Computed values

formula; symmetry; system; functional; remark; result
Ga7Te10 (01-12) (R32)/indium arsenide (110) (F-43m) heterostructure; -; -; r2SCAN+rVV10 with HSE06 band edges; -; "valence band offset Ev(film) − Ev(substrate) -0.23 eV; conduction band offset Ec(film) − Ec(substrate) 0.97 eV"
GaPdNb6; R-3, rhombohedral; -; DFT-r2SCAN; -; "lattice constant a 7.301 Å; unit-cell edge length c 8.951 Å; theoretical density 8.843 g cm⁻³; average nearest-neighbor distance ⟨dNN⟩ 2.634 Å"
Al3Co4La; R-3m, rhombohedral; fixed LaPt4Al3 cell; DFT-HSE06; without LO-TO splitting; highest optical phonon frequency at Γ 370 cm-1
GaHfSe; P4/nmm; -; DFT-r2SCAN; -; incompressibility 115 GPa
AlInZnSe4; I-4, tetragonal; at 600 kelvin; r2SCAN+rVV10; -; "lattice contribution to the thermal conductivity 3.0 W/(m K); lattice thermal conductivity κl in the absence of isotopic disorder 3.1 W/(m K); lattice thermal conductivity at a grain size of 100 nm 2.0 W/(m K); lattice thermal diffusivity (D_lat) 1.9 mm²/s; volumetric heat capacity at constant volume 1.60 MJ/(m³ K); Cv-weighted anharmonic phonon linewidth as % of frequency 2.3"
Zn3Ti2Hf; P4/mmm, tetragonal; -; DFT-r2SCAN; -; "modulus of rigidity (Hill average) 53.77 GPa; VRH Young's modulus 141.0 GPa; C11 151.4 GPa; C12 109.4 GPa; C13 110.9 GPa; C33 153.1 GPa"
MoMn3Te4; P-43m; -; MACE-MPA-0 (machine-learned potential); -; atomic volume 27.6 Å^3/atom
PdCaBN(001) surface; P4/nmm, tetragonal; CaN termination above B; DFT-r2SCAN; -; "Ca surface-atom displacement along the outward normal, referenced to the slab center -0.04 Å; N surface-atom displacement along the outward normal, referenced to the slab center 0.01 Å"
C30H30CoF6N6O2; P-1, triclinic; -; DFT-HSE06; -; calculated band gap Eg 3.56 eV
FeMg14SrO16; Pmmm, orthorhombic; -; r2SCAN+U; -; incompressibility 155 GPa
Au3VTi4; P4/mmm, tetragonal; -; DFT-r2SCAN; -; "Fermi-level DOS projected onto Ti 3d orbitals (per eV per Ti atom) 1.15; Fermi-level DOS projected onto V 3d orbitals (per eV per V atom) 1.16; Fermi-level DOS projected onto Au 5d orbitals (per eV per Au atom) 0.13"
Sc2Rh5B4; Fmmm; -; DFT-r2SCAN; -; "Re(ε) at 633 nm -0.70; optical dielectric constant (imaginary part, 633 nm) 24"
BiAs2S4; P1, triclinic; -; r2SCAN and r2SCAN+rVV10; signs depend on the cell's orientation; "linear electrooptic coefficient r22 (ionic term) -10.8 pm/V; linear electrooptic coefficient r33 (ionic term) -6.84 pm/V; linear electrooptic coefficient r42 (ionic term) -8.50 pm/V; linear electrooptic coefficient r51 (ionic term) -8.83 pm/V; linear electrooptic coefficient r11 (ionic term) 7.84 pm/V; linear electrooptic coefficient r43 (ionic term) 5.25 pm/V"
PdNiV4; Cmmm, orthorhombic; biaxially strained by -3% in the (001) plane; WC; -; calculated band gap Eg 0.00 eV
ScHf3Ni12; P4/mmm; -; DFT-r2SCAN; -; atomic volume 12.5 Å^3/atom
VScF7; Cmcm, orthorhombic; -; r2SCAN+U; -; atomic volume 12.7 Å^3/atom
amorphous LaAlO3; -; Sn on Al's site; DFT-HSE06; "this method missed its lab check; a learned potential made the glass"; "σ of the vertical level E − EV over sites, q = +1 → 0 0.36 eV; σ of the vertical level E − EV over sites, q = 0 → +1 0.30 eV; σ of the vertical level E − EV over sites, q = 0 → -1 0.29 eV; σ of the vertical level E − EV over sites, q = -1 → 0 0.19 eV"
NbP2S8; P-4n2, tetragonal; -; DFT-r2SCAN; -; "powder SHG coefficient 1.47 pm/V; d_max for E(2ω) ∥ E(ω) 2.01 pm/V; Miller's delta 0.025 pm/V"
In9MgLa2; P4/mmm, tetragonal; -; DFT-r2SCAN; -; "ε2^inter(3 eV) 8.8; ε2^inter(5 eV) 4.3"
Ga2V5ZrN2; Amm2, orthorhombic; -; PBEsol+DMFT; -; calculated band gap Eg 0.00 eV
KNi3C4O12; R32, rhombohedral; -; r2SCAN+U; -; net magnetic moment μ 0.25 μ_B/atom
V2UNa3S6; C2/m, monoclinic; -; DFT-r2SCAN; -; "convex hull distance ΔE_hull 0.0 meV per atom; cohesive energy Ec 4.53 eV atom⁻¹; theoretical density 4.21 g cm⁻³; formation energy with SOC -1.557 eV atom⁻¹"
AlAuS2; R-3m, rhombohedral; -; DFT-r2SCAN; -; ΔEf -0.86 eV atom⁻¹
Ga4HgP4Se; R3m, rhombohedral; biaxially strained by +0.75% in the (0001) plane; DFT-r2SCAN; -; softest optical mode frequency at q = 0 (negative if unstable) 24.04 cm-1
Rb4I3BrF4; Amm2, orthorhombic; -; DFT-PBEsol; -; "average high-frequency dielectric constant 3.054; directionally averaged long-wavelength refractive index 1.748"
TaCe6O12; R-3, rhombohedral; -; r2SCAN+U; One compound that might be among its lowest competing phases, Ce16O27 (from the Materials Project, space group P1, with 86 atoms in its primitive cell), went uncalculated, so the energy above the hull may be too low; convex hull distance ΔE_hull 0.0 meV per atom
SnZr3O4F6; Fm-3m, cubic; -; DFT-r2SCAN; -; "electron occupation of the 2p subshell per oxygen atom 4.9; barycentre of the filled part of the O 2p band referenced to the valence band edge Ev -3.62 eV; electron occupation of the 2p subshell per fluorine atom 5.6; barycentre of the filled part of the F 2p band referenced to the valence band edge Ev -5.12 eV"
MoWTa; Fmm2, orthorhombic; -; DFT-r2SCAN; -; atomic volume 16.4 Å^3/atom
tin (100) (I41/amd)/Sr4As2O (110) (I4/mmm) stack; -; -; r2SCAN+rVV10; this method failed a lab check: work of separation; work of separation 0.931 J m-2
PuRbGeS3; P21/m, monoclinic; -; r2SCAN+rVV10 shifted to the HSE06 gap; -; "calculated absorption threshold measured from the band-gap energy 0.19 eV; 589 nm absorption coefficient due to k-conserving transitions 4.7 per μm; ideal solar cell efficiency for a 0.5 μm thick absorber with direct absorption only 26.8 %"
Ti3Fe7O15; Cc, monoclinic; -; r2SCAN+U; -; "convex hull distance ΔE_hull 30 meV per atom; theoretical density 4.95 g cm⁻³"
amorphous Hf33.33O66.67; -; Ga-on-Hf substitution, average over sites; DFT-HSE06; "this method missed its lab check; a learned potential made the glass; only 1 of 6 sites gave a value"; "Et − EV, vertical transition -1 → 0 0.04 eV; Ec − E_vert(-1→0) 5.68 eV"